First-principles data

- Y2SnTe4 [C2/m, #12], at T = 300 K: r2SCAN+rVV10 50% thermal conductivity accumulation frequency at 100 nm grain size 36 cm^-1, 90% thermal conductivity accumulation frequency at 100 nm grain size 101 cm^-1
- MnBe2Sb [P3m1]: r2SCAN+rVV10 atomic volume 14.8 Å^3/atom
- RbMnP2O7 [P21/c], (100) surface, ending in O over PO and 2 O, from the bulk band edges: r2SCAN+U E_vac − E_CBM 7.53 eV
- SrAlB3O7 [Cmme]: HSE06 calculated electronic band gap 7.43 eV
- amorphous Si66B21Ca13 oxynitride with 16% N: r2SCAN+rVV10 (remark: a learned potential made the glass) mass density ρ_m 2.448 g/cc, Young's modulus 74.691 GPa, average coordination number of the cations 4.026, mean bond distance 1.760 angstrom, ΔE_form -2.599 eV per atom
- SnSb2Te4 [R-3m, #166]: r²SCAN bulk modulus B 23 GPa; vs expt.: bulk modulus = 31.6 GPa (300 K, high-pressure powder XRD)
- Ca4Pt7Ge6 [Im-3m]: r²SCAN unscreened free-electron (Drude) plasma energy 2.92 eV, lowest-energy plasmon 15.89 eV, total solar absorptance of an opaque surface 41 %, luminous transmittance T_lum for a 10 nm thin film 21 %, mean imaginary dielectric constant ε₂ due to interband transitions at wavelengths of 800 to 2500 nm 45
- Mg4Pd4Pt5 [I4/m]: r²SCAN Pd quadrupolar coupling constant C_Q (absolute value) 47.8 MHz, Pd NQR frequency ν_NQR (highest line) 13.9 MHz